First-principles data

compound; symmetry; case; functional; remark; result; measured
VO(SO4)·5H2O; Pmn2_1; -; hybrid DFT (HSE06); -; calculated minimum direct energy gap 4.90 eV; -
NaSr2IrO6; P2_1/c; -; hybrid DFT (HSE06); -; calculated minimum direct energy gap 1.28 eV; -
Lu2Ge2O7; P41212; -; hybrid DFT (HSE06); -; "calculated minimum direct energy gap 5.65 eV; calculated band-gap energy (incl. SOC) 5.64 eV; calculated minimum vertical band gap in the presence of SOC 5.64 eV"; -
KPb2UCl8; P2/m; -; hybrid DFT (HSE06); -; calculated minimum direct energy gap 2.15 eV; -
Rb3LiTh2Te6; C2/m; -; r²SCAN+rVV10; -; "calculated minimum direct energy gap 2.20 eV; calculated band-gap energy (incl. SOC) 1.88 eV"; -
Cu2CoB2O6; P2_1/c; -; r²SCAN+U; -; calculated minimum direct energy gap 1.66 eV; -
Cu10W8O29; Fmm2; -; hybrid DFT (HSE06); -; "calculated minimum direct energy gap 1.01 eV; calculated band-gap energy (incl. SOC) 0.95 eV; crystallographic density D_x 6.71 g/cm3; energy above the convex hull of competing phases 19 meV/atom"; -
Cu2HfSe3; C2/m; -; hybrid DFT (HSE06); -; "calculated minimum direct energy gap 1.48 eV; calculated band-gap energy (incl. SOC) 1.21 eV"; -
NaGe3AsP2; Pmc2_1; -; hybrid DFT (HSE06); -; "calculated minimum direct energy gap 1.90 eV; calculated band-gap energy (incl. SOC) 1.69 eV"; -
BaZnB2O5; C2; -; GW (G0W0 from r²SCAN); -; "calculated minimum direct energy gap 7.06 eV; Z_VBM 0.80; QP renormalization factor Z_CBM 0.86; calculated band-gap energy (incl. SOC) 6.54 eV; calculated minimum vertical band gap in the presence of SOC 7.05 eV"; -
Na2Mn2Si2O7; P2_1/c; -; r²SCAN+U; -; calculated minimum direct energy gap 2.93 eV; -
C7H4BrF2NO; P212121; -; hybrid DFT (HSE06); -; "calculated minimum direct energy gap 4.92 eV; calculated band-gap energy (incl. SOC) 4.91 eV"; -
Li2HgGeO4; I-42m; -; hybrid DFT (HSE06); -; "calculated minimum direct energy gap 3.07 eV; calculated band-gap energy (incl. SOC) 2.49 eV; calculated minimum vertical band gap in the presence of SOC 3.06 eV"; -
Cs6Pb2O5; P-1; -; r²SCAN+rVV10; -; "calculated minimum direct energy gap 2.76 eV; calculated band-gap energy (incl. SOC) 2.73 eV"; -
SrHoAgTe3; P2_1/m; -; hybrid DFT (HSE06); 4f levels left out; "calculated minimum direct energy gap 1.29 eV; calculated band-gap energy (incl. SOC) 1.05 eV; calculated minimum vertical band gap in the presence of SOC 1.13 eV"; -
FeAl2Se3S; P1; -; hybrid DFT (HSE06); -; calculated minimum direct energy gap 3.09 eV; -
CsB3O3F2(OH)2; P21/c; -; hybrid DFT (HSE06); -; "calculated minimum direct energy gap 7.98 eV; calculated band-gap energy (incl. SOC) 7.98 eV"; -
Sc2CrNpO8; Cmmm; -; hybrid DFT (HSE06); -; calculated minimum direct energy gap 2.48 eV; -
Y2Te4O11; C2/c; -; hybrid DFT (HSE06); -; "calculated minimum direct energy gap 4.73 eV; calculated band-gap energy (incl. SOC) 4.62 eV; calculated minimum vertical band gap in the presence of SOC 4.71 eV"; -
AlReCl8; Cmcm; -; r²SCAN+rVV10; -; "calculated minimum direct energy gap 0.14 eV; calculated band-gap energy (incl. SOC) 0.20 eV"; -
BaY2Si3O10; P2_1/m; -; hybrid DFT (HSE06); -; "calculated minimum direct energy gap 6.69 eV; crystallographic density D_x 4.26 g/cm3; energy above the convex hull of competing phases -5 meV/atom"; -
KNaTa2O6; P4/mmm; -; hybrid DFT (HSE06); -; "calculated minimum direct energy gap 3.69 eV; calculated band-gap energy (incl. SOC) 3.53 eV; calculated minimum vertical band gap in the presence of SOC 3.56 eV"; -
NaSrFeF6; P212121; -; r²SCAN+U; -; "calculated minimum direct energy gap 4.85 eV; calculated band-gap energy (incl. SOC) 3.98 eV"; -
CsIO3; R3m; on the r2SCAN structure; DD-RSH-CAM with spin-orbit coupling; -; calculated minimum direct energy gap 5.72 eV; band gap 4.2 eV (powder)
calcite-type MnCO3; -; -; r²SCAN+U; -; calculated minimum direct energy gap 4.55 eV; -
V6O11; P-1; -; hybrid DFT (HSE06); -; calculated minimum direct energy gap 1.55 eV; -
CuAu-ordered GaAlAs2; -; -; GW (G0W0 from r²SCAN); -; "calculated minimum direct energy gap 2.14 eV; Z_VBM 0.78; QP renormalization factor Z_CBM 0.79; calculated band-gap energy (incl. SOC) 1.99 eV; calculated minimum vertical band gap in the presence of SOC 2.04 eV"; -
SrC2; R-3m; -; hybrid DFT (HSE06); -; calculated minimum direct energy gap 3.58 eV; -
Mn12O7F17; P1; -; hybrid DFT (HSE06); -; calculated minimum direct energy gap 1.34 eV; -
strontium vanadate chlorapatite (Sr5V3O12Cl); -; -; DFT (r2SCAN); -; calculated minimum direct energy gap 4.39 eV; -
BaCo2(PO4)2; R-3; -; GW (G0W0 from r²SCAN); -; "calculated minimum direct energy gap 3.20 eV; calculated band-gap energy (incl. SOC) 2.96 eV; VBM splitting between the two spin channels 1.25 eV; energy separation between the spin-up and spin-down conduction band minima 1.82 eV; Z_VBM 0.67; QP renormalization factor Z_CBM 0.65"; -
SbAsSe3; P3_1; -; hybrid DFT (HSE06); -; calculated minimum direct energy gap 1.05 eV; -